In₂BiSbSe₄Te₂ (Cm, No. 8) | rVV10 | volume 29.9 Å^3/atom
Pt₃Pd₃Ag₃InGa₂ (Cmm2, No. 35) | HSE06 hybrid DFT | volume 15.9 Å^3/atom
Hf₃NbRh₂ intermetallic (P4/mmm, No. 123) | r2SCAN meta-GGA | volume 18.0 Å^3/atom
K3Na3NiF8 (R-3m) | r2SCAN+U | volume 15.4 Å^3/atom
NiW₂O₆ (nickel tungsten oxide) (C2/m, No. 12) | r2SCAN+U | volume 11.8 Å^3/atom
C4H6I2N2Zn (Cmcm), at 8 GPa | HSE06+D3 | volume 12.3 Å^3/atom [experiment: C4H6I2N2Zn (Cmcm) at ambient pressure: volume 17.37 Å³/atom (220 K, diffraction)]
Mg₂Cu₃Ga intermetallic (R3̄m, No. 166) | r2SCAN meta-GGA | volume 14.5 Å^3/atom
AcZn₂PAsN₃ (Cm, No. 8) | GGA-PBEsol | volume 15.0 Å^3/atom